YCoOsGe2 in I-4m2 | AM05 | V/N 16.5 Å^3/atom
SrAg3Ga in I4mm | GAM | V/N 25.6 Å^3/atom
Sc3Au11 in Immm | r2SCAN meta-GGA | V/N 19.0 Å^3/atom
Zn2(SeO3)Cl2 in P21/c | r2SCAN+rVV10 | V/N 18.1 Å^3/atom [lab value: volume = 18.55 Å³/atom (123 K, diffraction)]
Ba2AlBi2 in Ibam | r2SCAN+rVV10 | V/N 38.1 Å^3/atom
BaCdZnBi2 in Cmc21 | DFT (PBEsol) | V/N 30.7 Å^3/atom
MnCuZn6 in P4/mmm | DFT (PBEsol) | V/N 13.2 Å^3/atom
CsK5At6 in C2/m | r2SCAN+rVV10 | V/N 48.6 Å^3/atom